Simulation summary

cubic Laves phase HfCr<sub>2</sub> | r2SCAN meta-GGA | V/N 15.6 Å^3/atom
Rh<sub>0.508</sub>Au<sub>0.492</sub> in Fm-3m, #225, random mixed crystal | r2SCAN meta-GGA | enthalpy of mixing 164.5 meV atom⁻¹ | solid-solution interaction parameter W 0.658 eV per shared site | density ρ 15.9 g/cm³ | volume expansion relative to Vegard's rule 0.4 %
Al<sub>2</sub>CS in P-4m2, #115 | r2SCAN meta-GGA | energy separation ΔE to the next valence band 0.18 eV
VPt3 in Pm-3m | r2SCAN meta-GGA | dν/dP of the highest-wavenumber mode 2.3 cm-1/GPa | −∂ln ν/∂ln V for the topmost phonon mode 3.04 | lowest mode Grüneisen constant from 50 cm-1 upwards 2.36 | bulk modulus (K) 249 GPa
K<sub>2</sub>RaCl<sub>4</sub> in Cmcm, #63 | r2SCAN+rVV10 | formation energy per atom -2.52 eV atom⁻¹
vanadium monoselenide in P6<sub>3</sub>/mmc, #194, +0.8% uniaxial deformation along [1-100] | GGA-PBEsol (remark: not the ground state) | V/N 16.7 Å^3/atom [expt.: unstrained VSe (P63/mmc): volume = 16.59 Å³/atom (diffraction)]
Pb<sub>2</sub>NbO<sub>2</sub>(SeO<sub>3</sub>)<sub>2</sub>Cl in P2<sub>1</sub>, #4, Nb<sub>Pb</sub>, Wyck. 2a, frac. coords. 0.31 0.45 0.52 | HSE06 hybrid DFT (remark: further charges may be stable) | (3+/2+) thermodynamic transition level above the valence band edge 2.11 eV | (3+/2+) thermodynamic transition level below the conduction band edge 1.48 eV | (2+/1+) thermodynamic transition level above the valence band edge 2.58 eV | (2+/1+) thermodynamic transition level below the conduction band edge 1.01 eV
K<sub>4</sub>NiP<sub>2</sub>S<sub>8</sub> in P-1, #2 | r2SCAN+rVV10 shifted to the HSE06 gap | refractive index at 589 nm for light polarized at 46° to a 1.98 | refractive index n for 589 nm light polarised at 49° to the c axis 2.00 | refractive index n for 589 nm light polarised at 41° to the c axis 2.17